Q: What unit-cell volume has been measured for RbI (NaCl type, Fm-3m, Z = 4)?
A: 396.4 Å³.

Task: give the experimental result for YCu5 (P6/mmm, Z = 1, diffraction).
Answer: unit-cell volume 88.57 Å³

Task: give the experimental result for LiTmO2 (tetragonal, I41/amd, Z = 4, powder).
Answer: unit-cell volume 195.5 Å³

Q: What unit-cell volume has been measured for EuCu2Sb2 (P4/nmm, 10 atoms per cell, XRD)?
A: 219.6 Å³.

Task: give the experimental result for Na3BN2 (P21/c, Z = 4, diffraction).
Answer: unit-cell volume 333 Å³

Task: give the experimental result for SbSBr (Pnma, Z = 4, diffraction).
Answer: unit-cell volume 314.2 Å³

Q: What unit-cell volume has been measured for C15H11 (P-1, 52 atoms per cell, 150 K, diffraction)?
A: 527.6 Å³.

Q: What unit-cell volume has been measured for NbC (Fm-3m, 8 atoms per cell, powder, X-ray Rietveld refinement)?
A: 89.17 Å³.